First-principles data

| Formula | Symmetry | System | Method | Remark | Result | expt. |
|---|---|---|---|---|---|---|
| YMnSi | P4/nmm | - | DFT (r2SCAN) | - | magnetisation μ_0M computed with the r²SCAN functional 0.00 T | - |
| cobalt monoboride | Cmcm | - | DFT (r2SCAN) | - | shear modulus 163 GPa; Young's modulus E 414 GPa; Poisson's ratio ν 0.27; density 7.58 g/cm³; bulk modulus under hydrostatic loading 299 GPa; A_U 0.33 | CoB (Pnma): density 7.25 g/cm³ (291 K) |
| Cr5B6 | Cmmm | (151) surface | DFT (r2SCAN) | - | specific surface energy 2.78 J/m² | - |
| KLiNb2S6 | R3 | - | DFT (PBEsol) | - | hole effective mass m_h* harmonically averaged over directions 0.658 mₑ; VRH shear modulus G 11.93 GPa; Young's modulus (Voigt–Reuss–Hill average) 30.64 GPa; C11 68.31 GPa; C12 18.20 GPa | - |
| amorphous lanthanum-hafnium-oxygen (18.2 at.% La, 18.2 at.% Hf and 63.6 at.% O) | - | Ta_Hf center, site average | hybrid DFT (HSE06) | this method missed its lab check; a learned potential made the glass; only 1 of 6 sites gave a value | vertical transition level (+1 → 0) relative to the valence band maximum 5.07 eV; unrelaxed charge transition level, energy below E_CBM, +1 → 0 in the +1 geometry 0.38 eV | - |
| AuCu2Al | P2_1/m | - | PET-OMAD-S (machine-learned potential) | without LO-TO splitting | maximum zone-center phonon frequency (no LO-TO splitting) 290 cm⁻¹ | - |
| Tl3ScSb2Se6 | C2/m | - | r²SCAN+rVV10 | - | number of electrons in occupied 6s states per Tl atom 1.9; normalized first moment of the occupied Tl 6s projected density of states about the VBM -4.93 eV; number of electrons in occupied 6p states per Tl atom 1.0; number of electrons in occupied 3d states per Sc atom 1.6; number of electrons in occupied 5s states per Sb atom 1.9; normalized first moment of the occupied Sb 5s projected density of states about the VBM -8.32 eV | - |
| Li2BaGeSe2S2 | C2 | - | hybrid DFT (HSE06) | - | theoretical E_g (direct) 2.66 eV; theoretical E_g (with SOC) 2.65 eV | - |
| L12 FePt3 | Pm-3m | - | DFT (PBEsol) | - | cell volume per atom 14.3 Å³/atom | volume 14.42 Å³/atom (diffraction) |
| Cu2Sb-type manganese aluminum germanide | - | uniaxially strained by -1% along [100] | optB88-vdW | - | electronic DOS in a window of about ±0.2 eV centered on the Fermi energy 0.536 states/eV per atom; spin polarization ratio near the Fermi energy -51.41 %; largest single-site spin moment (m_max) 1.745 μ_B | unstrained MnAlGe (P4/nmm): ordered moment 1.4 μB (powder, for Mn, neutron diffraction) |
| ordered AgTe0.5S1.5 | Cc | Ag_Te center | r²SCAN with HSE06 band edges | - | relaxation energy E_rel (electron capture, initial charge 0) 0.26 eV; average phonon energy for electron capture in charge state 0 21 meV; photoluminescence linewidth at 300 K for recombination of a conduction-band electron with the defect in charge state 0 0.28 eV | - |
| Na3SmBr6 | R-3 | V_Br center | r²SCAN+rVV10 with HSE06 band edges | - | emission linewidth at 300 K for hole capture by the 0 charge state 0.62 eV | - |
| Nb2Sn | I4/mmm | - | PBEsol + spin-orbit coupling | - | transition temperature T_c calculated with μ* set to 0.10 0.11 K; transition temperature T_c calculated with μ* set to 0.16 0.00 K | - |
| hafnia | Pca2_1 | Mg_Hf-La_Hf complex | PBE0 | the host may rearrange around Mg_Hf(+1) | binding energy E_b (energy cost of separating the pair) for (La_Hf–Mg_Hf)^{×} from La_Hf′ + Mg_Hf^{•} 1.22 eV | - |
| Mg6MnO8 | Fm-3m | - | r²SCAN+U | - | shear modulus 114 GPa; Young's modulus E 274 GPa; Poisson's ratio ν 0.20; density 3.73 g/cm³; bulk modulus under hydrostatic loading 152 GPa; A_U 0.08 | - |
| Ag6SiO4(SeO4) | I41/amd | C on O's site, site 16h at 0 0.06 0.82 | hybrid DFT (HSE06) | - | (+/0) thermodynamic transition level above the valence band edge 0.09 eV; (+/0) thermodynamic transition level below the conduction band edge 0.72 eV | - |
| Ag3AlGa2O6 | C2/m | uniaxially strained by +2% along [001] | DFT (PBEsol) | without LO-TO splitting | maximum zone-center phonon frequency (no LO-TO splitting) 652 cm⁻¹ | - |
| Na2CuPS4 | I-4 | - | DFT (r2SCAN) | doubtful | hole effective mass m_h* harmonically averaged over directions 1.813 mₑ | - |
| hcp scandium | P6_3/mmc | - | r²SCAN+D4 | - | P-wave velocity 5.99 km/s; shear-wave speed 3.53 km/s; Debye temperature 399 K | longitudinal speed of sound 5.57 km/s, transverse speed of sound 3.07 km/s, Debye temperature 360 K (hcp) |
| Co3PdZr2Si4 | C222 | - | DFT (PBEsol) | - | polycrystalline longitudinal sound velocity 6.868 km/s; transverse elastic wave velocity in the polycrystal 3.829 km/s; Debye temperature (elastic) 530.2 K | - |
| amorphous La0.59Ti0.28Al0.08Hf0.05Ox | - | - | r²SCAN+rVV10 | a learned potential made the glass | density 5.70 g/cm³ | - |
| Hf2MnRh | P4/mmm | - | hybrid DFT (HSE06) | - | electronic DOS in a window of about ±0.2 eV centered on the Fermi energy 0.181 states/eV per atom | - |
| Hf2AlSi | Amm2 | - | anisotropic Eliashberg theory in r²SCAN | - | r2SCAN superconducting critical temperature from the anisotropic Eliashberg equations 0.0 K | - |
| Ca2MgTeO6 | P2_1/c | - | DFT (r2SCAN) | - | cell volume per atom 11.7 Å³/atom | - |
| CaMgPd5P2 | P4/mmm | - | DFT (r2SCAN) | - | Ca 3d PDOS at E_F (states/eV/Ca atom) 0.17; Pd 4d PDOS at E_F (states/eV/Pd atom) 0.20; P 3p PDOS at E_F (states/eV/P atom) 0.28 | - |
| Y3SbS | Cmcm | - | r²SCAN+rVV10 | - | shortest Y–S bond length 2.63 Å; shortest Y–Sb bond length 3.08 Å | - |
| ordered Ga0.5Al0.5Sb | R3m | - | r²SCAN+rVV10 | - | ΔE(VB1–VB2) 0.00 eV | - |
| MgTiIrAl | F-43m | Ge_Al center | r²SCAN with HSE06 band edges | - | (+/0) thermodynamic transition level above the valence band edge 1.61 eV; (+/0) thermodynamic transition level below the conduction band edge 0.01 eV | - |
| Hf7ZrO16 | I-4m2 | Zr 3d core level, reference: zirconium, in space group 194 | DFT (r2SCAN) | - | binding energy relative to the valence band maximum 179.55 eV; core-level binding energy shift 0.75 eV; initial-state component of the XPS chemical shift -1.35 eV; final-state contribution to the CLS 2.10 eV | - |
| Au2AgZn | P4/mmm | - | DFT-LDA | - | theoretical electronic band gap 0.00 eV | - |
| rutile germania | P4_2/mnm | sheared by +2.25% between the [001] and [110] axes | B3LYP | without LO-TO splitting | maximum zone-center phonon frequency (no LO-TO splitting) 836 cm⁻¹ | unstrained GeO2 (rutile-type, P42/mnm): highest zone-centre phonon 873 cm⁻¹ (300 K, micro-Raman spectroscopy) |
| CePd2GeSi | I4mm | - | DFT (r2SCAN) | - | net magnetization 0.00 μB per atom | - |